Computed values

crystal	symmetry	system	functional	remark	result	lab value
MnP-type WP	No. 62	under biaxial strain of +3% in the (001) plane	hybrid DFT (HSE06)	-	calculated band gap 0.00 eV	unstrained WP (Pnma): band gap 0 eV (a metal, no gap)
monoclinic SbS2	No. 12	electrons	HSE06 + SOC	-	Seebeck coefficient at 300 K (doping 1e+18 per cm³) -531 μV/K; Seebeck coefficient at 300 K (doping 1e+19 per cm³) -334 μV/K; Seebeck coefficient at 300 K (doping 1e+20 per cm³) -143 μV/K; Seebeck coefficient at 300 K (doping 1e+21 per cm³) -35 μV/K	-
cubic Y4ZnSb	No. 216	-	DFT (r2SCAN)	-	states at Fermi level with spin-orbit coupling 0.68 per eV per atom	-
cubic Zn4B6O12S	No. 217	(100) surface, outermost layer a half-occupied layer of B, subsurface 2 Zn, from the bulk band edges	hybrid DFT (HSE06)	-	surface electron affinity 2.31 eV	-
monoclinic Hf2NiPdSn2	No. 6	-	r²SCAN + SOC	-	valence spin splitting 25 meV; valence spin splitting coefficient α 0.16 eV Å; conduction spin splitting 0.00 meV	-
tetragonal Ca2GeSiN4	No. 82	electrons	HSE06 + SOC	-	highest power factor over relaxation time (300 K) 16 ×10¹⁰ W/(m K² s); highest power factor over relaxation time (600 K) 30 ×10¹⁰ W/(m K² s); highest power factor over relaxation time (900 K) 39 ×10¹⁰ W/(m K² s)	-
LiHF2	R-3m	holes	r²SCAN + SOC	The holes are so heavy that they may hop rather than move in bands, which the calculation assumes	highest power factor over relaxation time (300 K) 29 ×10¹⁰ W/(m K² s); highest power factor over relaxation time (600 K) 55 ×10¹⁰ W/(m K² s); highest power factor over relaxation time (900 K) 66 ×10¹⁰ W/(m K² s)	-
chalcopyrite LiGaTe2	No. 122	temperature: 300, grain: 20, mass of: Li, mass: 65.0	Boltzmann equation in r²SCAN, with Li's mass set to 65	-	share of the lattice thermal conductivity that is tunnelling between modes at 300 K by the Boltzmann equation in r2SCAN, with one element's mass changed 2.31 %; share of the heat-carrying phonons' scattering that is by four-phonon collisions at 300 K by the Boltzmann equation in r2SCAN, with one element's mass changed 15.1 %; free path beyond which half of the heat is carried at 300 K by the Boltzmann equation in r2SCAN, with one element's mass changed 82.7 nm; lattice thermal conductivity along a at 300 K by the Boltzmann equation in r2SCAN, with one element's mass changed 3.27 W/(m K); lattice thermal conductivity along b at 300 K by the Boltzmann equation in r2SCAN, with one element's mass changed 3.27 W/(m K); lattice thermal conductivity along c at 300 K by the Boltzmann equation in r2SCAN, with one element's mass changed 4.21 W/(m K)	-
Bi2Se2S	R-3m	holes	HSE06 + SOC	-	Seebeck coefficient at 600 K (doping 1e+18 per cm³) 27 μV/K; Seebeck coefficient at 600 K (doping 1e+19 per cm³) 242 μV/K; Seebeck coefficient at 600 K (doping 1e+20 per cm³) 175 μV/K; Seebeck coefficient at 600 K (doping 1e+21 per cm³) 83 μV/K	-
tetragonal YIrGa6	No. 123	-	DFT (r2SCAN)	-	electrons per atom (filled shells, Y 4d) 2.0; band centre from the Fermi level (filled shells, Y 4d) -2.70 eV; electrons per atom (filled shells, Ir 5d) 8.2; band centre from the Fermi level (filled shells, Ir 5d) -3.04 eV; electrons per atom (filled shells, Ga 4s) 1.0; band centre from the Fermi level (filled shells, Ga 4s) -7.09 eV	-
orthorhombic Na3HF2	No. 71	-	DFT (LDA)	-	mean electron mass 0.69 m_e	-
monoclinic CaScAlSiO6	No. 5	holes	HSE06 + SOC	The holes are so heavy that they may hop rather than move in bands, which the calculation assumes	Seebeck coefficient at 300 K (doping 1e+18 per cm³) 754 μV/K; Seebeck coefficient at 300 K (doping 1e+19 per cm³) 556 μV/K; Seebeck coefficient at 300 K (doping 1e+20 per cm³) 358 μV/K; Seebeck coefficient at 300 K (doping 1e+21 per cm³) 165 μV/K	-
cubic Ni3B7O13Cl	No. 219	-	r²SCAN+U shifted to the HSE06 gap	-	refractive index at long wavelengths 1.76; electronic permittivity 3.11; refractive index at 589 nm 1.79; Abbe number 49; onset of direct absorption at 1 per μm 4.67 eV; calculated onset above band gap 0.03 eV	-
monoclinic ZrSnO4	No. 15	T = 600 K	DFT (r2SCAN)	-	cubic forces at classical thermal displacements percent of harmonic 19; four phonon percent of heat carrying phonons scattering 10; tunnelling percent of conductivity 22	-
orthorhombic RbPuRuO6	No. 74	-	DFT (r2SCAN)	-	energy above hull 63 meV/atom; cohesive energy 4.98 eV/atom; density 6.04 g/cm³; formation energy with spin-orbit coupling -1.999 eV/atom	-
orthorhombic Zr3NbZn2	No. 65	-	DFT (r2SCAN)	-	states at the Fermi level per eV per atom of its element (Zr 4d) 1.07; states at the Fermi level per eV per atom of its element (Nb 4d) 1.56; states at the Fermi level per eV per atom of its element (Zn 3d) 0.019	-
monoclinic ScHOSe	No. 11	-	GW (G₀W₀@r²SCAN)	-	calculated band gap 2.90 eV	-
tetragonal Fe2RuGa3	No. 123	-	DFT (r2SCAN)	doubtful: it relaxed to a cell whose proportions differ from the given one's by over 8%; without LO-TO splitting	top optical phonon 243 cm-1	-
rhombohedral CoNiSi4	No. 166	-	DFT (r2SCAN)	-	plasma energy (a) 5.8 eV; plasma energy (c) 5.8 eV	-
Sr2Si(010) (Pnma)/BaMg2Bi2(0001) (P-3m1) heterostructure	-	-	r²SCAN+rVV10 with HSE06 band edges	-	conduction offset (film less substrate) 0.15 eV	-
Li3Ta8Co8Ga3Sn5	R3m	(11-20) surface, no spin	DFT (r2SCAN)	-	surface energy 2.40 J/m2	-
hexagonal La2O3	P-3m1	Y on La's site next to interstitial H	hybrid DFT (HSE06)	-	binding energy (positive if they attract) (Fermi level at the host's own trapped hole's level) 0.11 eV; binding energy (positive if they attract) (Fermi level at mid-gap) 0.25 eV	-
orthorhombic WTiO4	No. 18	(100) surface, film thickness 4.6 Å	SOGGA	-	surface electron affinity 5.13 eV	-
Ti2Rh	Cmcm	-	hybrid DFT (HSE06)	-	density of states within about 0.4 eV of the Fermi level 0.585 states/eV per atom	-
cubic CaCu4Cd	No. 216	-	DFT-PBEsol	without LO-TO splitting	top optical phonon 260 cm-1	-
hexagonal LaPdGa	No. 187	-	AM05	-	energy of formation -0.80 eV/atom	-
AlSbO3	R-3	-	ensemble Monte Carlo (on r²SCAN's valleys corrected by HSE06)	with couplings borrowed from higher states, still rising where the simulation ends	maximum drift velocity of electrons 1.088 10⁷ cm/s	-
monoclinic Ca4Pd4ZnAg	No. 12	-	DFT-PBEsol	-	volume 20.9 Å³/atom	-
cubic CuMn3Te4	No. 215	double counting: fixed, bands: r2scan, kelvin: 600, wavelength: 5000	r²SCAN+DMFT at 600 K with no U on the anions and a fixed double counting, paramagnetic, from the conductivity under 0.5 eV	-	plasma energy of the conductivity under 0.5 eV by DMFT 2.01 eV	-
GeSi7	P-43m	-	DFT (r2SCAN)	-	density 2.74 g/cm³; energy above competing phases 4 meV/atom; cohesive energy 4.57 eV/atom	-
cubic TaVMoRh	No. 216	-	SCAN	-	density of states within about 0.2 eV of the Fermi level 1.076 states/eV per atom; mean Fermi velocity 2.788 10⁵ m/s	-
monoclinic Cs6Ag2Br3Cl	No. 12	-	r²SCAN+rVV10	-	electrons per atom (filled shells, Cs 5p) 6.0; band centre from the valence band top (filled shells, Cs 5p) -8.71 eV; electrons per atom (filled shells, Ag 4d) 10; band centre from the valence band top (filled shells, Ag 4d) -2.90 eV; electrons per atom (filled shells, Br 4p) 5.8; band centre from the valence band top (filled shells, Br 4p) -2.71 eV	-